First-principles data

In the lab, unstrained B (β-rhombohedral, R-3m) shows a hole mass of 1.8 m_e. According to r2SCAN+rVV10, alpha-B (space group R-3m) (-2% biaxial strain in the (0001) plane) has a hole effective mass (harmonic mean over directions) of 0.250 m_e, a strain energy of 11.19 meV per atom and an avg. in-plane stress (+ = tension) of -12.73 GPa.
At the PBE level, Na3LiPt2S6 (space group C2/m) shows a calculated bandgap energy of 1.18 eV.
Experiment gives PbTe (Fm-3m) a volume of 33.60 Å³/atom (diffraction). At the LDA level, altaite (lead telluride) shows a volume of 32.6 Å³ per atom.
According to r²SCAN, Rb2S (space group Pnma) has a net magnetization of 0.00 μB/atom.
At the r²SCAN level, hexagonal Ti3Re3Ge2Si (space group No. 189) shows a theoretical density of 11.03 g cm⁻³, an energy relative to competing phases of -72 meV per atom, an energy of cohesion of 6.14 eV/atom and a DOS at the Fermi level of 0.24 per eV per atom.
According to vdW-DF-cx, cubic Li4H3I (space group No. 221) has a Debye temperature from elastic constants of 396.0 K.
According to r²SCAN, tetragonal strontium diazenide (SrN2) (space group No. 139) has a volume of 15.4 Å³ per atom.
According to LAK, cubic MgZnAl4O8 (space group No. 216) (remark: doubtful: it includes the strain energy of another functional's geometry) has a formation energy of -3.13 eV/atom.